compound & symmetry & case & measured & theory & remark & result \\
\hline
CaCuTeF & #129 & - & - & r²SCAN & - & constant-volume heat capacity at 50 K 34.8 J/(mol K); constant-volume heat capacity at 100 K 66.4 J/(mol K); constant-volume heat capacity at 200 K 88.4 J/(mol K); constant-volume heat capacity at 298 K 94.4 J/(mol K); constant-volume heat capacity at 600 K 98.4 J/(mol K); constant-volume heat capacity at 1000 K 99.2 J/(mol K) \\
AgBi$_6$S$_9$ & #12 & - & - & r2SCAN+rVV10 & - & ΔE$_{hull}$ 46 meV per atom; E$_{coh}$ 3.26 eV per atom; electronic DOS g(E$_F$) 0.13 per eV per atom; bare electronic specific heat coefficient γ 4.8 mJ/(mol K²); calculated density 6.83 g/cc; DFT+SOC formation energy -0.290 eV per atom \\
Na2Cu2CrTe4 & C2/m & - & - & r²SCAN & - & ΔE$_{hull}$ 28 meV per atom; E$_{coh}$ 3.04 eV per atom; electronic DOS g(E$_F$) 0.28 per eV per atom; bare electronic specific heat coefficient γ 5.94 mJ/(mol K²); calculated density 5.52 g/cc; DFT+SOC formation energy -0.541 eV per atom \\
La$_6$Sn$_2$Ge & #38 & - & - & r²SCAN & - & ΔE$_{hull}$ 44 meV per atom; E$_{coh}$ 4.51 eV per atom; electronic DOS g(E$_F$) 0.71 per eV per atom; bare electronic specific heat coefficient γ 14.94 mJ/(mol K²); calculated density 6.51 g/cc; DFT+SOC formation energy -0.732 eV per atom \\
La$_3$RuBi & #6 & - & - & r2SCAN+rVV10 & - & ΔE$_{hull}$ 60 meV per atom; E$_{coh}$ 5.06 eV per atom; electronic DOS g(E$_F$) 0.69 per eV per atom; bare electronic specific heat coefficient γ 8.15 mJ/(mol K²); calculated density 7.84 g/cc; DFT+SOC formation energy -0.663 eV per atom \\
amorphous silver-germanium-tellurium (19 at.% Ag, 30 at.% Ge and 51 at.% Te) & - & - & - & r2SCAN+rVV10 & a learned potential made the glass & vibrational entropy at 300 K 5.71 k_B per atom; vibrational zero-point energy 19.3 meV per atom \\
Ni3PtSi8 & Pm-3m & - & - & r²SCAN & - & average linear thermal expansion coefficient at 300 K 9.690 ppm/°C; Grüneisen γ(300 K) 1.792; heat capacity C$_p$ at 300 K 264.6 J/(mol K); absolute entropy at 298.15 K 272.9 J/(mol K) \\
Y$_5$Ni$_2$Cu & #140 & - & - & r²SCAN & - & ΔE$_{hull}$ 49 meV per atom; E$_{coh}$ 4.44 eV per atom; electronic DOS g(E$_F$) 1.10 per eV per atom; bare electronic specific heat coefficient γ 20.72 mJ/(mol K²); calculated density 5.58 g/cc \\
CaRuC & #129 & - & - & PBEsol+DMFT & - & Sommerfeld coefficient γ 3.294 mJ/(mol K²) \\
CuAsS & #31 & on the lattice of NiAsS & - & PBEsol+DMFT & - & Sommerfeld coefficient γ 2.481 mJ/(mol K²) \\
Ti$_2$Mn & #63 & - & - & r²SCAN & - & ΔE$_{hull}$ 19 meV per atom; E$_{coh}$ 4.26 eV per atom; electronic DOS g(E$_F$) 0.77 per eV per atom; bare electronic specific heat coefficient γ 5.46 mJ/(mol K²); calculated density 5.73 g/cc \\
gurimite (barium orthovanadate) (Ba3V2O8) & - & - & - & a learned potential, harmonic, on a structure that the potential relaxed and DFT didn't & - & ω$_{upper}$/ω$_{lower}$ of the lowest phonon gap (MLIP, 1 if none) 1.32; MLIP zero-point energy E$_{ZPE}$ 62.1 meV per atom; S$_{vib}$ (298 K, MLIP) 332 J/(mol K) \\
PdIr$_2$F$_9$ & #150 & - & - & r²SCAN & - & ΔE$_{hull}$ 45 meV per atom; E$_{coh}$ 3.71 eV per atom; electronic DOS g(E$_F$) 0.36 per eV per atom; bare electronic specific heat coefficient γ 10.2 mJ/(mol K²); calculated density 6.73 g/cc; DFT+SOC formation energy -1.559 eV per atom \\
Sr$_3$(BO$_3$)P & #194 & - & - & r²SCAN & - & constant-volume heat capacity at 50 K 39.2 J/(mol K); constant-volume heat capacity at 100 K 92.0 J/(mol K); constant-volume heat capacity at 200 K 136.0 J/(mol K); constant-volume heat capacity at 298 K 155.2 J/(mol K); constant-volume heat capacity at 600 K 181.6 J/(mol K); constant-volume heat capacity at 1000 K 192.0 J/(mol K) \\
YCo$_2$In & #194 & - & - & PBEsol+DMFT & - & Sommerfeld coefficient γ 38.432 mJ/(mol K²) \\
ScZrPdAu & #216 & - & - & r²SCAN & - & ΔE$_{hull}$ 79 meV per atom; E$_{coh}$ 5.00 eV per atom; electronic DOS g(E$_F$) 0.88 per eV per atom; bare electronic specific heat coefficient γ 8.36 mJ/(mol K²); calculated density 9.60 g/cc; DFT+SOC formation energy -0.714 eV per atom \\
Co$_3$GaAl$_2$ & #123 & - & - & PBEsol+DMFT & - & Sommerfeld coefficient γ 7.380 mJ/(mol K²) \\
Sr$_2$NiRh & #160 & - & - & r2SCAN+rVV10 & - & ΔE$_{hull}$ 0.0 meV per atom; E$_{coh}$ 3.80 eV per atom; electronic DOS g(E$_F$) 1.13 per eV per atom; bare electronic specific heat coefficient γ 10.64 mJ/(mol K²); calculated density 4.65 g/cc \\
Cu6Sn5 with Ga on 2 of 10 Sn sites & - & - & - & r²SCAN & - & volume change vs. the unreacted elements -5.70 %; heat of formation -0.0444 eV/atom; signed distance to the convex hull of competing phases (negative if stable) 0.026 eV/atom \\
Ti$_3$Ta$_3$Sb$_2$ & #155 & - & - & r²SCAN & - & ΔE$_{hull}$ 83 meV per atom; E$_{coh}$ 5.66 eV per atom; electronic DOS g(E$_F$) 1.12 per eV per atom; bare electronic specific heat coefficient γ 21.12 mJ/(mol K²); calculated density 10.78 g/cc; DFT+SOC formation energy -0.287 eV per atom \\
Ag$_4$Te$_3$S$_8$ & #166 & - & - & r²SCAN & - & ΔE$_{hull}$ 117 meV per atom; E$_{coh}$ 2.75 eV per atom; electronic DOS g(E$_F$) 0.13 per eV per atom; bare electronic specific heat coefficient γ 4.8 mJ/(mol K²); calculated density 5.09 g/cc; DFT+SOC formation energy 0.054 eV per atom \\
Hf$_2$TiNiRh$_2$Al$_3$ & #38 & - & - & r²SCAN & - & ΔE$_{hull}$ 31 meV per atom; E$_{coh}$ 5.66 eV per atom; electronic DOS g(E$_F$) 0.37 per eV per atom; bare electronic specific heat coefficient γ 7.92 mJ/(mol K²); calculated density 8.77 g/cc; DFT+SOC formation energy -0.800 eV per atom \\
Zr$_3$Cu$_2$Al$_7$ & #166 & - & - & r²SCAN & - & ΔE$_{hull}$ 39 meV per atom; E$_{coh}$ 4.66 eV per atom; electronic DOS g(E$_F$) 0.31 per eV per atom; bare electronic specific heat coefficient γ 8.9 mJ/(mol K²); calculated density 4.98 g/cc \\
δ′-NbN & P63/mmc & - & NbN (phase not stated): standard entropy 34.5 J/(mol K) (298 K) & r²SCAN & - & entropy of lattice vibrations at 50 K 0.6 J/(mol K); entropy of lattice vibrations at 100 K 4.4 J/(mol K); entropy of lattice vibrations at 200 K 17.6 J/(mol K); entropy of lattice vibrations at 298 K 30.4 J/(mol K); entropy of lattice vibrations at 600 K 59.8 J/(mol K); entropy of lattice vibrations at 1000 K 84.0 J/(mol K) \\
Ni14AlP & P4/mmm & - & - & r²SCAN & - & ΔE$_{hull}$ 93 meV per atom; E$_{coh}$ 4.65 eV per atom; electronic DOS g(E$_F$) 1.17 per eV per atom; bare electronic specific heat coefficient γ 44.0 mJ/(mol K²); calculated density 8.62 g/cc \\
W$_5$Mn & #65 & - & - & PBEsol+DMFT & - & Sommerfeld coefficient γ 33.726 mJ/(mol K²) \\
Rh4Cu & R-3m & - & Rh0.8Cu0.2 (alloy, Fm-3m): Sommerfeld coefficient 2.7 mJ/(mol K²) (low-temperature heat capacity) & PBEsol+DMFT at 600 K with a fixed double counting, paramagnetic & - & E$_g$ (DMFT, paramagnetic) 0.0 eV; DFT+DMFT mass enhancement factor 1.22; γ$_{DMFT}$ per f.u. 15.9 mJ/(mol K²); maximum DMFT instantaneous local moment √⟨m_z²⟩ 1.31 Bohr magnetons; largest long-lived local moment along one axis in paramagnetic DMFT 0.14 Bohr magnetons \\
TiNb2Mo6 & P-1 & - & - & PBEsol+DMFT & - & Sommerfeld coefficient γ 16.002 mJ/(mol K²) \\
FeAsS & P21/c & at 1.5 GPa & FeAsS (P21/c) at ambient pressure: linear thermal expansion coefficient 10.3 10⁻⁶/K (300 to 673 K, in situ synchrotron X-ray diffraction), standard entropy 68.49 J/(mol K) (298.15 K, integrated low-temperature calorimetric heat capacity); FeAsS (arsenopyrite, P21/c) at ambient pressure: heat capacity 70.17 J/(mol K) (273 to 373 K, mean over 0-100 C) & r²SCAN & - & lowest optical-branch frequency at the BZ center (negative for an imaginary mode) 149.4 cm⁻¹; average linear thermal expansion coefficient at 300 K 7.178 ppm/°C; Grüneisen γ(300 K) 1.387; heat capacity C$_p$ at 300 K 63.81 J/(mol K); absolute entropy at 298.15 K 60.78 J/(mol K) \\
Mg5Co & C2/m & - & - & r²SCAN & - & ΔE$_{hull}$ 88 meV per atom; E$_{coh}$ 2.12 eV per atom; electronic DOS g(E$_F$) 0.39 per eV per atom; bare electronic specific heat coefficient γ 5.46 mJ/(mol K²); calculated density 2.54 g/cc \\
TiCoNi$_2$Al$_4$ & #123 & - & - & PBEsol+DMFT & - & Sommerfeld coefficient γ 11.824 mJ/(mol K²) \\
Zr2Au2In & P4/mbm & - & - & r²SCAN & - & ΔE$_{hull}$ 45 meV per atom; E$_{coh}$ 4.70 eV per atom; electronic DOS g(E$_F$) 0.50 per eV per atom; bare electronic specific heat coefficient γ 5.95 mJ/(mol K²); calculated density 11.14 g/cc; DFT+SOC formation energy -0.613 eV per atom \\